## orthorhombic NiTeO3 [Pnma]
r2SCAN+U fit to orders results
spin-wave bandwidth from exchange constants fitted to magnetic orderings: 25 meV
θCW (fit to energies of magnetic configurations): -91 K
magnon velocity from energy mapping: 9.3 km s⁻¹
T_N^MF (total-energy mapping): 95 K

## BeNi3S4 [P-4m2]
r2SCAN+rVV10 results
formation energy per atom: -0.60 eV per atom

## 2H-SiC [P63mc]
BLYP+D3 results
remark: doubtful: it includes the strain energy of another functional's geometry
formation energy per atom: -0.29 eV per atom
measured: SiC (3C, F-43m): formation enthalpy = -62.7 kJ/mol (298 K)

## cubic Zr2C
r²SCAN results
crystal density: 6.16 g/cm^3
ΔE vs. competing phases: -3 meV atom⁻¹
atomization energy per atom: 7.07 eV per atom
N(EF): 0.29 per eV per atom

## trigonal VRh3Ga2 [P-3m1]
GGA-PBE results
crystal density: 9.87 g/cm^3
atomization energy per atom: 5.17 eV per atom
N(EF): 1.14 per eV per atom

## CaOsSiO5 [C2/c]
r²SCAN results
maximum local magnetic moment: 0.65 μ_B
magnetization: 0.00 T
energy of the lowest non-ferromagnetic order relative to the ferromagnetic state: -119.6 meV per magnetic atom

## Cu2B2SeS3 [P2221]
r²SCAN results
net spin moment: 0.00 μ_B/atom

## tetragonal MgUHf2N4 [I4/mmm]
r²SCAN results
formation energy per atom: -1.59 eV per atom

## SrMg2N2 [P-3m1]
GGA-PBEsol results
wavenumber of the lowest-lying optical phonon at the Brillouin zone centre (negative if imaginary): 136.7 cm-1

## ZnMn3Te4 [I-42m]
r2SCAN+rVV10 results
calculated band gap Eg: 1.32 eV

## Heusler LiIrGa2
LAK results
electronic density of states near the Fermi level (within about 0.2 eV): 0.342 states/eV per atom
average band velocity magnitude at EF: 8.996 10⁵ m/s

## trigonal Cd3SSeTe [P3m1], tellurium-site antimony, -1.5% biaxial strain in the (0001) plane (indexed on the ordered cell), 1 in 4
r2SCAN+rVV10 results
remark: doubtful: the moment doesn't fit the electron count, so bands are partly filled on this k-mesh
net μ_spin per cell: 0.556 μ_B
maximum local spin moment: 0.138 μ_B

## antiperovskite Sc3InC
revTPSS results
atomic volume: 18.6 A^3/atom

## hcp Sc, at 4 gigapascals
GGA-PBEsol results
electronic density of states near the Fermi level (within about 0.2 eV): 1.789 states/eV per atom
average band velocity magnitude at EF: 2.650 10⁵ m/s
Hill shear modulus: 38.32 GPa
Hill-averaged Young's modulus: 97.31 GPa
second-order elastic constant C11: 125.9 GPa
second-order elastic constant C12: 49.66 GPa
measured: Sc (P63/mmc) at ambient pressure: shear modulus = 29.1 GPa (CRC handbook value), Young's modulus = 74 GPa, C11 = 98.6 GPa (single crystal, 300 K); Sc (hexagonal, P63/mmc) at ambient pressure: C12 = 39.7 GPa (single crystal, 298 K)

## monoclinic Co2O(SO4) [C2/m]
r²SCAN results
atomic volume: 11.1 A^3/atom

## monoclinic Cs2Na(BF4)F2 [Pc]
r²SCAN results
formation energy per atom: -3.10 eV per atom